Crystal  Space group  Case  observed  Functional  Remark  Result
trigonal GaBPSb  P3m1, no. 156  -  -  MACE-MPA-0 (machine-learned potential)  -  lowest optical phonon frequency at Γ (imaginary shown as negative) 82.91 1/cm
α-molybdenum diboride  -  lattice fixed to that of NbB$_{2}$  unstrained MoB2 (phase not stated): Debye temperature 534 K (calorimetric, low temperature, acoustic modes only convention, low-temperature heat capacity)  PET-MAD-S 1.6 (machine-learned potential)  -  elastic tensor component C$_{44}$ 101.8 GPa; isotropic Poisson ratio (VRH) 0.210; longitudinal acoustic velocity (polycrystalline average) 6.720 km/s; transverse elastic wave velocity in the polycrystal 4.073 km/s; Debye temperature from elastic wave velocities 636.8 K
rhombohedral Ca$_{3}$MoO$_{6}$  R$\bar{3}$, no. 148  -  -  r2SCANh  -  cell volume per atom 14 Å^3/atom
wurtzite MgSe  P63mc  +1% biaxial strain in the (0001) plane  unstrained MgSe (zinc blende, F-43m): band gap 4.05 eV (300 K)  PBE0@PBE  -  calculated electronic band gap 4.1 eV
orthorhombic strontium bromoiodide (SrIBr)  Pnma, no. 62  -  -  r²SCAN  -  volumetric mass density 4.81 g/cm³; E$_{hull}$ (compound itself excluded from the hull) -8 meV atom⁻¹; energy of cohesion 3.66 eV atom⁻¹
Ag2ZnSiO4  P2/c  -  -  r²SCAN  -  formation energy from the elements -1.6 eV atom⁻¹
ZrCl3  R-3c  -  -  r2SCAN+D4  -  spectral width of the transparent region above the lowest plasmon frequency 2.61 eV; spectral width of the hyperbolic region 2.04 eV; C* (CIE L*C*h) 45; L* 60; colour coordinate a* 3; yellowness (b*) 44
KO3Cl phase II  R3m  -  KO3Cl (P21/m): band gap 8.0 eV (reflection and photoemission yield spectra)  MS2  -  calculated lowest direct band-gap energy E$_{dir}$ 5.597 eV
trigonal AgCuIn$_{2}$  P3m1, no. 156  -  -  WC  doubtful  mean Fermi velocity ⟨v$_{F}$⟩ 9.144 10⁵ m/s
orthorhombic thorium(IV) selenide (ThSe$_{2}$)  Pnma, no. 62  -  density 8.5 g/cm³ (orthorhombic, 298 K)  r2SCAN+rVV10  -  volumetric mass density 8.48 g/cm³; E$_{hull}$ (compound itself excluded from the hull) -91 meV atom⁻¹; energy of cohesion 5.98 eV atom⁻¹
rhombohedral Sr$_{5}$Ag$_{6}$Te$_{2}$  R$\bar{3}$m, no. 166  -  -  r2SCAN+rVV10  -  total magnetic moment per atom 0.0 μB/atom
LaCdIn  P63mc  -  -  GGA-PBEsol  -  ρ$_{el}$-ph (T = 300 K, lowest-resistivity direction) 28.88 uOhm cm; resistivity anisotropy ρ$_{max}$/ρ$_{min}$ 3.25; phonon contribution to the electrical resistivity at 77 K (Ziman formula) 7.58 uOhm cm; temperature coefficient of resistivity (TCR) due to electron-phonon scattering at 300 K 0.35 % per K; Drude relaxation time at 300 K 56.3 fs; PBEsol plasma energy 1.52 eV
monoclinic GeTeSe  Cc, no. 9  -  GeTeSe (β): density 5.2 g/cm³ (phase obtained by shock compression)  r2SCAN+rVV10  -  volumetric mass density 5.04 g/cm³; E$_{hull}$ (compound itself excluded from the hull) 22 meV atom⁻¹; energy of cohesion 3.24 eV atom⁻¹
tetragonal zinc carbodiimide (ZnCN$_{2}$)  I$\bar{4}$2d, no. 122  -  -  r²SCAN  -  volumetric mass density 3.35 g/cm³; E$_{hull}$ (compound itself excluded from the hull) -131 meV atom⁻¹; energy of cohesion 4.81 eV atom⁻¹
rhombohedral LuInN$_{2}$  R$\bar{3}$m, no. 166  gap: HSE06, wavelength: 589, thickness: 500  -  r2SCAN with independent particles and HSE06's gap, where absorption reaches 1 per μm  by direct transitions alone, 0.33 eV above the indirect gap  photon energy at which the absorption coefficient reaches 1 μm⁻¹ 2.87 eV
CsCl-type caesium iodide  -  -  a = 4.57 Å (CsCl type, 298 K), density 4.525 g/cm³ (single crystal, 298 K)  GGA-PBEsol  -  unit cell dimension a 4.504 Å; volumetric mass density 4.723 g/cm³; average nearest-neighbor distance ⟨d$_{NN}$⟩ 3.900 Å; average distance d$_{avg}$ from I to the 8 nearest atoms 3.900 Å
rhombohedral Cs$_{2}$LiCr$_{3}$F$_{12}$  R$\bar{3}$m, no. 166  -  -  r2SCAN+U  the magnetic order is undecided  largest atom-resolved magnetic moment 2.37 μ_B; saturation magnetisation μ_0M_s 0.39 T; energy by which FM order is favored over the best competing order 0.0 meV per magnetic atom
orthorhombic CaPdGa$_{2}$  Cmcm, no. 63  -  -  phonons alone in r2SCAN, at 300 K  -  electronic mean free path ℓ at T = 300 K calculated with r²SCAN 6.0 nm
NaPb2SbS4  Cm  -  -  r2SCAN with spin-orbit coupling  -  r2SCAN spin splitting at the conduction band minimum 145 meV; r2SCAN share of the spin texture along one axis near the VBM 76 %; r2SCAN spin splitting at the valence band maximum 15 meV; Rashba parameter at the VBM (r2SCAN) 0.47 eV Å; valence-band-edge valley splitting calculated with r²SCAN 0.000 meV
monoclinic Cd$_{4}$TeS$_{3}$  Cm, no. 8  -  -  GGA-PBEsol  -  K$_{0}$ 54 GPa
rhombohedral BiAsSe$_{3}$  R3m, no. 160  -  -  r2SCAN+rVV10  -  volumetric mass density 6.66 g/cm³; E$_{hull}$ (compound itself excluded from the hull) 53 meV atom⁻¹; energy of cohesion 2.98 eV atom⁻¹
Rh deposited on Rh(100) at 620 K at a rate of 0.5 ML/s  -  -  -  PBE barriers and bonds in kinetic Monte Carlo  -  log₁₀ of the nucleation density in islands/cm² 12.55; uncovered seed fraction at 1 ML 9.28 %
NaRhH3  P63/mmc  -  -  r²SCAN  -  largest atom-resolved magnetic moment 0.20 μ_B; saturation magnetisation μ_0M_s 0.00 T; magnitude of the spin polarisation of the Fermi-level density of states 0.0 %; energy by which FM order is favored over the best competing order -5 meV per magnetic atom
tetragonal BaIr$_{2}$P$_{2}$  I4/mmm, no. 139  -  -  r²SCAN  -  solar absorptivity of a planar surface 56 %; plasmonic figure of merit −ε′/ε″ at 633 nm 0.00; optical reflectivity at a wavelength of 633 nm 38 %; luminous transmittance T$_{lum}$ at a film thickness of 10 nm 40 %
orthorhombic KH$_{2}$Cl$_{3}$  Imm2, no. 44  -  -  r2SCAN, static, by perturbation theory  -  powder-averaged static SHG coefficient 1.21 pm/V; largest zero-frequency second-harmonic coefficient d for co-polarized fields 2.10 pm/V
cubic Al$_{2}$Sn  Fm$\bar{3}$m, no. 225  -  -  GGA-PBEsol  doubtful  electronic DOS in a window of about ±0.2 eV centered on the Fermi energy 0.269 states/eV per atom
rhombohedral sodium hexahydroxostannate(IV) (Na$_{2}$Sn(OH)$_{6}$)  R$\bar{3}$, no. 148  -  -  r2SCAN+rVV10  -  exfoliation energy 30.5 meV Å⁻²; IP of the freestanding monolayer 6.28 eV; 2D magnetization M$_{2D}$ of a freestanding layer 0 μB per nm²; calculated monolayer E$_{g}$,dir − E$_{g}$ 0.03 eV; calculated bandgap difference ΔE$_{g}$ (isolated layer minus bulk crystal) 0.54 eV
orthorhombic Li$_{25}$Lu$_{6}$Ir$_{5}$  Pmm2, no. 25  -  -  r²SCAN  -  total magnetic moment per atom 0.0 μB/atom
Rb2Y2W3O13  C2/c  -  -  r²SCAN  -  electronic part of the relative permittivity (ε$_{el}$) 2.73; min. optical phonon freq. (Γ point) 11 1/cm; maximum zone-center phonon frequency with LO-TO splitting 978 1/cm
rhombohedral AgBeAsO$_{4}$  R$\bar{3}$m, no. 166  -  -  r2SCAN+rVV10  -  formation energy from the elements -1.6 eV atom⁻¹
InIBr2Cl2  C2/m  -  -  r²SCAN  -  V$_{zz}$(I) 195.51 10²¹ V/m²; EFG asymmetry parameter η at I 0.08; frequency of the upper ¹²⁷I NQR line 974.3 MHz
rhombohedral LiCoCl$_{2}$  R$\bar{3}$m, no. 166  -  -  r2SCAN+rVV10  -  largest atom-resolved magnetic moment 1.86 μ_B; saturation magnetisation μ_0M_s 0.00 T; energy by which FM order is favored over the best competing order -3 meV per magnetic atom